{"compound": "gadolinium tritelluride (GdTe3)", "space_group": "Cmcm, #63", "method": "HSE03", "calculated band gap [eV]": 0.00}
{"compound": "NbCu3Zn2", "space_group": "P4/mmm, #123", "method": "r²SCAN", "calculated band gap [eV]": 0.00}
{"compound": "KInSnP2", "space_group": "R3m", "method": "HSE", "calculated band gap [eV]": 1.23}
{"compound": "barium trisulfide (BaS3)", "space_group": "P-42_1m, #113", "method": "evGW0", "calculated band gap [eV]": 3.22, "experimental value": "BaS3 (P-421m): band gap = 2.51 eV (nanostructure, diffuse reflectance)"}